First-principles data

compound & symmetry & system & method & remark & result & measured \\
\hline
CuAl$_{5}$Se$_{8}$ & P$\bar{4}$2m, tetragonal & T = 600 K & r²SCAN & - & phonon thermal conductivity 2.8 W/(m K); κ$_{L}$ (isotopically pure) 2.9 W/(m K); polycrystalline lattice thermal conductivity (100 nm grain size) 1.9 W/(m K); thermal diffusivity α (lattice only) 1.7 mm²/s; constant-volume volumetric heat capacity ρc_v 1.69 MJ/(m³ K); heat-capacity-weighted phonon–phonon linewidth in per cent of frequency 2.7 & - \\
BiFe(BO$_{3}$)$_{2}$ & R$\bar{3}$, rhombohedral & T = 600 K & r²SCAN+U & - & lattice thermal conductivity κ$_{L}$ in the a direction 2.9 W/(m K); LTC along the b-axis 2.9 W/(m K); κ$_{L}$,c 2.3 W/(m K) & - \\
Ag$_{2}$CdGeS$_{4}$ & I$\bar{4}$2m, tetragonal & T = 300 K & r²SCAN & - & lattice thermal conductivity κ$_{L}$ in the a direction 0.72 W/(m K); LTC along the b-axis 0.72 W/(m K); κ$_{L}$,c 0.48 W/(m K) & - \\
Mn$_{2}$CoGe & Imm2, orthorhombic & T = 600 K & r²SCAN & metallic, and in good metals electrons carry most of the heat; the lattice part leaves out scattering by electrons, so may be too high & phonon thermal conductivity 3.3 W/(m K); κ$_{L}$ (isotopically pure) 3.3 W/(m K); polycrystalline lattice thermal conductivity (100 nm grain size) 3.0 W/(m K); thermal diffusivity α (lattice only) 1.1 mm²/s; constant-volume volumetric heat capacity ρc_v 3.11 MJ/(m³ K); heat-capacity-weighted phonon–phonon linewidth in per cent of frequency 3.8 & - \\
UFeBa3S6 & R-3c & calculated at 600 K & r²SCAN+rVV10 & - & lattice thermal conductivity κ$_{L}$ in the a direction 0.77 W/(m K); LTC along the b-axis 0.77 W/(m K); κ$_{L}$,c 1.0 W/(m K) & - \\
Cr$_{2}$F$_{5}$ & C2/c, monoclinic & T = 300 K & r²SCAN+U & - & lattice thermal conductivity κ$_{L}$ in the a direction 2.2 W/(m K); LTC along the b-axis 4.6 W/(m K); κ$_{L}$,c 4.6 W/(m K) & - \\
CaSn$_{2}$O$_{3}$ & Pnma, orthorhombic & T = 300 K & r²SCAN+rVV10 & - & phonon thermal conductivity 6.1 W/(m K); κ$_{L}$ (isotopically pure) 6.2 W/(m K); polycrystalline lattice thermal conductivity (100 nm grain size) 3.5 W/(m K); thermal diffusivity α (lattice only) 3.1 mm²/s; constant-volume volumetric heat capacity ρc_v 1.95 MJ/(m³ K); heat-capacity-weighted phonon–phonon linewidth in per cent of frequency 2.2 & - \\
MgAs$_{2}$O$_{6}$ & P6$_{3}$/mcm, hexagonal & T = 300 K & r²SCAN & - & phonon thermal conductivity 15 W/(m K); κ$_{L}$ (isotopically pure) 15 W/(m K); polycrystalline lattice thermal conductivity (100 nm grain size) 11 W/(m K); thermal diffusivity α (lattice only) 5.6 mm²/s; constant-volume volumetric heat capacity ρc_v 2.73 MJ/(m³ K); heat-capacity-weighted phonon–phonon linewidth in per cent of frequency 1.9 & - \\
Ba$_{3}$Sb$_{2}$P & P$\bar{6}$2m, hexagonal & T = 300 K & r²SCAN+rVV10 & - & lattice thermal conductivity κ$_{L}$ in the a direction 1.7 W/(m K); LTC along the b-axis 1.7 W/(m K); κ$_{L}$,c 2.2 W/(m K) & - \\
WSe$_{2}$ & P$\bar{6}$m2, hexagonal & T = 300 K & r²SCAN+rVV10 & - & lattice thermal conductivity κ$_{L}$ in the a direction 57 W/(m K); LTC along the b-axis 57 W/(m K); κ$_{L}$,c 1.4 W/(m K) & WSe2 (P63/mmc): thermal conductivity 2.45 W/(m K) (along c, 295 K, time-domain thermoreflectance); WSe2 (phase not stated): thermal conductivity 40 W/(m K) (in the basal plane, 298 K, two-dimensional sample) \\
graţianite (Bi$_{2}$MnS$_{4}$) & - & T = 300 K & r²SCAN & - & lattice thermal conductivity κ$_{L}$ in the a direction 1.2 W/(m K); LTC along the b-axis 2.1 W/(m K); κ$_{L}$,c 0.70 W/(m K) & - \\
Pr$_{2}$Ta$_{2}$O$_{7}$Cl$_{2}$ & C2/m, monoclinic & T = 600 K & r²SCAN & - & lattice thermal conductivity κ$_{L}$ in the a direction 2.3 W/(m K); LTC along the b-axis 5.6 W/(m K); κ$_{L}$,c 2.3 W/(m K) & - \\
α-SrAl$_{2}$O$_{4}$ & - & T = 300 K & r²SCAN & - & phonon thermal conductivity 2.7 W/(m K); κ$_{L}$ (isotopically pure) 2.7 W/(m K); polycrystalline lattice thermal conductivity (100 nm grain size) 2.1 W/(m K); thermal diffusivity α (lattice only) 1.3 mm²/s; constant-volume volumetric heat capacity ρc_v 2.11 MJ/(m³ K); heat-capacity-weighted phonon–phonon linewidth in per cent of frequency 2.2 & - \\
Be$_{2}$Ge$_{2}$AsP$_{3}$ & C2, monoclinic & T = 600 K & r²SCAN & - & phonon thermal conductivity 23 W/(m K); κ$_{L}$ (isotopically pure) 24 W/(m K); polycrystalline lattice thermal conductivity (100 nm grain size) 9.1 W/(m K); thermal diffusivity α (lattice only) 11 mm²/s; constant-volume volumetric heat capacity ρc_v 2.17 MJ/(m³ K); heat-capacity-weighted phonon–phonon linewidth in per cent of frequency 0.71 & - \\
CoPS & Pbca, orthorhombic & T = 300 K & r²SCAN & - & lattice thermal conductivity κ$_{L}$ in the a direction 42 W/(m K); LTC along the b-axis 41 W/(m K); κ$_{L}$,c 35 W/(m K) & - \\
SrZnOS & P6$_{3}$mc, hexagonal & T = 300 K & r²SCAN & - & phonon thermal conductivity 5.8 W/(m K); κ$_{L}$ (isotopically pure) 5.9 W/(m K); polycrystalline lattice thermal conductivity (100 nm grain size) 3.8 W/(m K); thermal diffusivity α (lattice only) 3.0 mm²/s; constant-volume volumetric heat capacity ρc_v 1.91 MJ/(m³ K); heat-capacity-weighted phonon–phonon linewidth in per cent of frequency 1.9 & - \\